Simulation summary

We ran r2SCAN on K₂P₂O₅ [P-1] and found that its highest zone-centre vibrational wavenumber excluding the longitudinal-optical (LO) shift is 1240 cm⁻¹, its wavenumber of the most intense Raman band in the 120–400 cm⁻¹ region is 304 cm⁻¹, its Raman efficiency of the most intense line between 120 and 400 cm⁻¹ is 32.0 10⁻⁹ per cm and steradian, its combined scattering efficiency of all Raman peaks from 120 to 400 cm⁻¹ (longitudinal optical phonons omitted) is 98.6 10⁻⁹ per cm and steradian and its area of the most intense Raman band in the 120–400 cm⁻¹ range as a percentage of the full-spectrum area is 17 %. In the lab, SiO2 (P3221) shows a refractive index of 1.54 (quartz, natural) and a size of the birefringence of 0.009 (quartz, amethyst quartz). When alpha-quartz silica [P3₂21] is calculated with r²SCAN, of the electrons alone, at long wavelengths, the refractive index is 1.543 and the birefringence is 0.009. We ran r²SCAN+U on Li₂CrVO₄ [P2/m] and found that its crystallographic density Dx is 4.25 g cm⁻³ and its E_compound − E_competing phases is 3 meV per atom. We ran PBE on the neutral Ag vacancy (VAg) in Au₃Ag [R-3m] (32-atom cell, Au-rich) (remark: doubtful: it includes the strain energy of another functional's geometry) and found that its defect formation energy is 0.73 eV. We ran SevenNet-l3i5 (machine-learned potential) on Ti₂RuCu [P4/mmm] and found that its min. optical phonon freq. at Γ (imag. as negative) is 125.4 cm⁻¹. When Sr2CoNbO6 [Fm-3m] is calculated with r2SCAN, the crystallographic density Dx is 6.01 g cm⁻³, the E_compound − E_competing phases is -18 meV per atom and the E_coh is 5.94 eV per atom. In the lab, CdTe (P63mc) shows a band gap of 1.47 eV (film, UV-Vis absorption). We ran r²SCANh on wurtzite CdTe [P63mc] and found that its calculated Eg is 1.84 eV. We ran r2SCAN on Ba₃Hf₂O₇ [I4/mmm] and found that its volume is 15.8 A^3/atom. When SmAgGe [P6₃mc] is calculated with PBE (remark: 4f levels left out), the calculated Eg is 0.00 eV. When InTaOCl4 [C2] is calculated with r²SCAN+rVV10, the volume is 23.5 A^3/atom. We ran r²SCAN+rVV10 on LiInGeS4 [I-4] and found that its volume is 23.4 A^3/atom. When a neutral native Y interstitial (Yᵢ) in LaYNb₂O₈ [C2] (24-atom cell) is calculated with PBE (remark: doubtful), the total magnetization of the cell is 0.004 Bohr magnetons and the maximum spin magnetic moment on a single atom is 0.001 Bohr magnetons. In the lab, CaS (Fm-3m) shows a highest zone-centre phonon of 232 cm⁻¹ (infrared spectroscopy). When rock-salt CaS [Fm-3m] is calculated with LDA (remark: without LO-TO splitting), the maximum zone-center phonon frequency (no LO-TO splitting) is 243 cm⁻¹. When a sheet of BiSb3Se4Te2 is calculated with PBEsol, the electron affinity (EA) is 4.73 eV. When AuCu₂In [P-3m1] is calculated with LDA (remark: doubtful), the N(E) within ~0.2 eV of EF is 0.369 states/eV per atom and the mean Fermi velocity ⟨vF⟩ is 7.270 10⁵ m/s. Experimentally, unstrained GaSb (F-43m) has a shear modulus of 34.2 GPa (isotropic average of measured elastic constants) and a longitudinal speed of sound of 4.26 km/s (298 K). Experimentally, unstrained GaSb (cubic, F-43m) has a Young's modulus of 76 GPa (298 K). Experimentally, unstrained GaSb (sphalerite, F-43m) has a Poisson's ratio of 0.3. We ran PBEsol on gallium antimonide (-1.2% biaxial strain in the (001) plane) and found that its Hill-averaged shear modulus GH is 31.13 GPa, its Hill Young's modulus EH is 78.61 GPa, its strain energy per atom is 2.312 meV per atom, its mean in-plane stress (negative in compression) is -1.041 GPa, its ν (Hill average) is 0.263 and its polycrystalline longitudinal sound velocity is 4.136 km s⁻¹. When V₂Pt₃ [I4/mmm] is calculated with r²SCAN+D4, the crystallographic density Dx is 16.12 g cm⁻³, the E_compound − E_competing phases is 35 meV per atom and the DOS at EF is 0.62 per eV per atom. When BaSi (Cmcm) is measured, the density is 4.433 g/cm³ (X-ray). When BaSi [Cmcm] is calculated with r²SCAN+rVV10, the crystallographic density Dx is 4.42 g cm⁻³, the E_compound − E_competing phases is -27 meV per atom, the E_coh is 4.08 eV per atom and the DOS at EF is 0.25 per eV per atom. We ran PBE+D3(BJ) on an atomically thin sheet of ordered CuSe₀.₅Te₀.₅ [Pmm2] (2 layers) and found that its energy of cleavage is 0.62 J m⁻². We ran r2SCAN on BaRu2P2 [I4/mmm] and found that its volume is 19.9 A^3/atom. We ran r2SCAN on CsBaNpZrO6 [P4/nmm] and found that its E_f is -3.18 eV per atom. When rhombohedral cesium germanium bromide [R3m] is calculated with r2SCAN, the crystallographic density Dx is 4.03 g cm⁻³, the E_compound − E_competing phases is -30 meV per atom and the E_coh is 2.95 eV per atom. We ran PBE on TiIrAl₂ [I-4m2] and found that its E_f is -0.65 eV per atom. We ran HSE06 on ScAlAs₂ [P3m1] and found that its calculated lowest direct bandgap is 2.483 eV.